- Al₄MnLa (space group Pmma): DFT (r2SCAN) maximum local spin magnetic moment μ_spin within a sphere 2.42 μ_B
- CoFe₅ (space group Cmmm): DFT (r2SCAN) largest atomic magnetic moment 2.89 μ_B, volume magnetization μ0M 2.54 T, magnitude of the spin polarisation P at the Fermi energy 52 %, energy gain of the FM state over the most stable alternative spin configuration 122 meV per magnetic atom
- amorphous Sb₀.₃₃Te₀.₄₂Se₀.₂₅: r2SCAN+rVV10 (remark: a learned potential made the glass) volumetric mass density 5.637 g/cm3, E-modulus 21.646 GPa, mean number of nearest neighbours 2.624, bond length (mean) 2.796 Å, formation energy -0.058 eV/atom
- Ti₈MgS₁₆ (space group P3̄m1): r2SCAN+rVV10 wavelength at the reflectance minimum 410 nm, dip reflectivity R_dip 23 %
- Zn₃Ni₂Ti₃ (space group P6̄2m): DFT (r2SCAN) Ti 3d partial density of states at the Fermi level per eV per Ti atom 1.17, Ni 3d partial density of states at the Fermi level per eV per Ni atom 0.32, Zn 3d partial density of states at the Fermi level per eV per Zn atom 0.016
- ordered Ba₀.₂₅Sr₀.₇₅O (space group Cmmm), Sr vacancy defect, site 4f at 0.25 0.25 0.5: r2SCAN with HSE06 band edges (remark: further charges may be stable) zero-phonon energy for electron capture at a centre of charge -1 3.10 eV, lattice reorganization energy λ (e⁻ capture, initial q = -1) 0.75 eV, mean energy of the phonons coupled to electron capture by a center of charge -1 39 meV, HR factor S, lower limit (e⁻ capture, charge state -1) 19.1, classical barrier for nonradiative electron capture in the -1 charge state 1.85 eV, PL band maximum ħω_max for radiative capture of a CBM electron in charge state -1 2.35 eV
- La₂AsTe (space group R3̄m), -1% biaxial strain in the (11-20) plane: DFT-PBEsol minimum optical phonon frequency ω_min at the Γ point (imaginary modes negative) 102.7 cm^-1
- Ni₂PdSc₃ (space group P4/mmm): PBEsol+DMFT largest screened d-shell local moment in the paramagnetic phase 0.058 μ_B, max. instantaneous d moment 1.005 μ_B, quasiparticle mass renormalization 1.115
- Al₅CoRu₄ (110) (space group P4/mmm), 4.2 Å film: r2SCAN+rVV10 magnetic moment 0.41 μB per atom
- HfEuO₃ (space group Imma): DFT (r2SCAN) hole effective mass along the c axis 34 mₑ
- Ca2CrN3 (space group P-1): DFT (r2SCAN) static dielectric constant 15.7
- Ga₂AuPd₇ (space group I4/mmm): DFT (r2SCAN) atomic volume 16.0 Å3/atom
- LaCuNiGe2 (space group I-4m2): DFT-PBEsol C33 169.0 GPa, C44 43.43 GPa, polarization-averaged intraband plasma energy 5.053 eV, ħω_p,ab 4.564 eV, intraband plasma frequency ωp (E ∥ c) 5.912 eV, mean ρ0 × λ over crystal directions 12.44 10⁻¹⁶ Ω m²
- YInO3 (space group P63cm): HSEsol static dielectric constant 12.1; vs observed: static permittivity = 10 (295 K, impedance spectroscopy)
- TaVO5 (space group P21/c): r2SCAN+U+rVV10 compression modulus 38 GPa
- BiPd₂ScLaSb (space group P4̄m2), temperature: 300, bands: hse06, doping: 20: Boltzmann transport at a constant relaxation time (r2SCAN's bands fitted to HSE06's, with spin-orbit coupling) Seebeck coefficient at 300 K and a hole concentration of 10²⁰ cm⁻³ in the constant relaxation time approximation 64 μV K⁻¹, transport effective mass of holes for p = 10²⁰ cm⁻³ at 300 K 0.34 mₑ, complexity factor Nv*K* at a hole doping level of 10²⁰ cm⁻³ and T = 300 K 1.7, peak thermoelectric power factor (PF) for holes at 300 K with a constant relaxation time of 10 fs 3.6 μW/(cm K²), doping-optimized p-type power factor along the most favorable axis at 300 K for a 10 fs scattering time 3.7 μW/(cm K²), peak σS² along the most favourable axis relative to σS² along the least favourable axis at equal p-type doping (300 K) 1.0
- AlSrSi₅O₂N₇ (space group P1): DFT (r2SCAN) unsigned quadrupole coupling constant (QCC) of Al 2.64 MHz, max. NQR freq. (Al) 0.767 MHz
- Cr2(SO4)3 (space group R-3): r2SCAN+U shifted to the HSE06 gap photon energy at which the direct absorption coefficient reaches 1 μm⁻¹ 4.87 eV, calculated E_onset − Eg 0.07 eV, photon energy at which the direct absorption coefficient reaches 10 μm⁻¹ 5.03 eV, coefficient of direct absorption for 589 nm light 0.00 per μm, photovoltaic efficiency limit of a 0.5 μm film from direct optical transitions 0.0 %
- Mg2Cd2TeSe3 (space group C2): DD-r2SCANH with spin-orbit coupling calculated VBM–CBM gap 2.82 eV
- GaAl3O6 (space group P-1), Ga vacancy: r2SCAN with HSE06 band edges (remark: further charges may be stable) (+3/+2) triple donor level above the valence band 0.21 eV, (+3/+2) triple donor level below the conduction band 5.55 eV, (+2/+1) double donor level above the valence band 1.02 eV, (+2/+1) double donor level below the conduction band 4.74 eV, (+1/0) donor level above the valence band 1.08 eV, donor ionization energy (+1/0) 4.68 eV
- RhAg₃F₆ (100) (space group C2/m), top layer F, then Ag, from the bulk band edges: DFT (r2SCAN) VBM depth below vacuum 6.29 eV
- C₆H₁₈N₈O₆S₂ (space group P1̄): r2SCAN+rVV10 mean atoms-in-molecules (AIM) charge on C 1.46 e, mean atoms-in-molecules (AIM) charge on H 0.53 e, mean atoms-in-molecules (AIM) charge on O -1.28 e, mean atoms-in-molecules (AIM) charge on N -1.32 e, mean atoms-in-molecules (AIM) charge on S -0.02 e
- SnPd₃Ba₂ (space group R3̄m): DFT (r2SCAN) volume-specific absorption cross-section σ_abs/V of a small sphere in H₂O (400–700 nm) 21 μm²/μm³, volume-specific absorption cross-section σ_abs/V of a small sphere in H₂O (700–1350 nm) 7.2 μm²/μm³
- CoFr₄O₄ (space group C2/m): r2SCAN+U+rVV10 shifted to the HSE06 gap calculated E_onset − Eg 0.43 eV, photon energy at which the direct absorption coefficient reaches 10 μm⁻¹ 3.04 eV, coefficient of direct absorption for 589 nm light 0.00 per μm, photovoltaic efficiency limit of a 0.5 μm film from direct optical transitions 5.9 %